- Bi2 Sn2 Te5 (space group P-3m1, #164): r2SCAN+rVV10 ratio of bulk to shear moduli (K/G) 1.54, longitudinal elastic wave velocity (vl) 3.00 km/s, vt 1.77 km/s, average speed of sound 1.96 km/s, Debye temperature TD 181 K, minimum lattice thermal conductivity 0.35 W m-1 K-1
- Sr2AlVO6 (space group Fm-3m): r2SCAN meta-GGA ratio of bulk to shear moduli (K/G) 1.53, longitudinal elastic wave velocity (vl) 8.20 km/s, vt 4.85 km/s, average speed of sound 5.37 km/s, Debye temperature TD 720 K, minimum lattice thermal conductivity 2.0 W m-1 K-1
- Bi1 F6 Ga1 (space group R-3, #148): r2SCAN meta-GGA ratio of bulk to shear moduli (K/G) 0.97, longitudinal elastic wave velocity (vl) 2.92 km/s, vt 1.92 km/s, average speed of sound 2.10 km/s, Debye temperature TD 257 K, minimum lattice thermal conductivity 0.63 W m-1 K-1
- CdTe (space group P6422): r2SCAN+rVV10 ratio of bulk to shear moduli (K/G) 2.60, longitudinal elastic wave velocity (vl) 3.36 km/s, vt 1.69 km/s, average speed of sound 1.90 km/s, Debye temperature TD 180 K, minimum lattice thermal conductivity 0.38 W m-1 K-1 [experiment: CdTe (F-43m): Debye temperature = 158 K (from elastic constants, from measured elastic constants); CdTe (zincblende, F-43m): longitudinal speed of sound = 3.4 km/s (300 K), transverse speed of sound = 1.7 km/s (300 K)]